Computed values

PET-OMAD-S (machine-learned potential) predicts that CdGeN2 (space group R3m) has a lowest optical phonon at the zone centre (negative if imaginary) of 80.94 cm⁻¹, a mean linear thermal expansion coefficient at 300 K of 6.107 10⁻⁶/K, a thermal expansion coefficient across the c axis at 300 K of 10.39 10⁻⁶/K, a thermal expansion coefficient along the c axis at 300 K of -2.461 10⁻⁶/K, a mean Grüneisen parameter at 300 K of 0.939 and a heat capacity at constant pressure at 300 K of 77.88 J/(mol K). DFT-PBEsol predicts that half-Heusler ZrNiSn (space group F-43m) has a lowest optical phonon at the zone centre (negative if imaginary) of 198.9 cm⁻¹, a mean linear thermal expansion coefficient at 300 K of 8.034 10⁻⁶/K, a mean Grüneisen parameter at 300 K of 1.558, a heat capacity at constant pressure at 300 K of 70.98 J/(mol K) and an entropy at 298.15 K of 93.15 J/(mol K). When it is measured, the linear thermal expansion coefficient is 11 10⁻⁶/K (323 to 673 K, high-temperature X-ray diffraction). DFT-PBEsol gives half-Heusler MgPdSb (space group F-43m) a lowest optical phonon at the zone centre (negative if imaginary) of 150.5 cm⁻¹, a mean linear thermal expansion coefficient at 300 K of 12.59 10⁻⁶/K, a mean Grüneisen parameter at 300 K of 1.778, a heat capacity at constant pressure at 300 K of 73.35 J/(mol K) and an entropy at 298.15 K of 106.95 J/(mol K). PET-OMAD-S (machine-learned potential) predicts that AgBiTe2 (silver bismuth telluride) (space group R-3m) has a lowest optical phonon at the zone centre (negative if imaginary) of 65.16 cm⁻¹, a mean linear thermal expansion coefficient at 300 K of 23.56 10⁻⁶/K, a mean Grüneisen parameter at 300 K of 2.438, a heat capacity at constant pressure at 300 K of 103.64 J/(mol K) and an entropy at 298.15 K of 208.88 J/(mol K). In the lab, AgBiTe2 (phase not stated) shows a linear thermal expansion coefficient of 25 10⁻⁶/K (below 120 C, room-temperature phase).